First-principles data

When β′-AgZn in Pm-3m is calculated with r²SCAN (remark: metallic, and in good metals electrons carry most of the heat), the electronic thermal conductivity from the Wiedemann–Franz law at 300 K is 140 W/m·K, the K/μ is 4.15, the v_l is 3.93 km s⁻¹, the shear sound velocity is 1.68 km s⁻¹, the average speed of sound is 1.90 km s⁻¹, the T_Debye is 227 K and the glass limit of κ_lat is 0.65 W/m·K. Experiment gives it a Debye temperature of 217 K (from the low-temperature heat capacity, on a polycrystal).

When ScTaRh2 in P4/mmm is calculated with r²SCAN, the absorption cross section per unit volume of a small sphere in water from 400 to 700 nm is 16 μm²/μm³ and the absorption cross section per unit volume of a small sphere in water from 700 to 1350 nm is 5.2 μm²/μm³.

We ran r2SCAN shifted to the HSE06 gap on Na2CuF5 in Imm2 and found that its refractive index for 589 nm light polarised parallel to the a-axis is 1.66, its b-axis refractive index at 589 nm is 1.48 and its RI at 589 nm (along c) is 1.49.

When Mg2B24C in P-4n2 is calculated with r²SCAN, the highest linear electro-optical (Pockels) coefficient is 0.39 pm/V, the maximum electro-optic figure of merit n³r is 8.54 pm/V and the maximum electro-optic figure of merit n³r/ε (ε along the field) is 0.84 pm/V.

We ran SCAN on Ca3PBr3 in Pm-3m and found that its calculated minimum direct band gap is 2.033 eV.

When a missing Hf atom (VHf) in MgHf2O5 in Cmcm (Δμ at the growth limit of lowest defect ΔH_f) is calculated with r2SCAN with HSE06 band edges, the charge-state -4 formation energy (E_F at the VB maximum) is 17.19 eV.

We ran r²SCAN on SrAu2Zn3 in C2/m and found that its principal EFG component V_zz at the Sr site is 3.55 ×10²¹ V/m², its strontium electric field gradient (EFG) asymmetry parameter is 0.87, its absolute value of the nuclear quadrupole coupling constant of strontium is 26.2 MHz and its maximum strontium nuclear quadrupole resonance (NQR) frequency is 4.08 MHz.

When HfMoS2Te2 in P-6m2 is calculated with vdW-DF-cx, the calculated electronic band gap is 0.00 eV.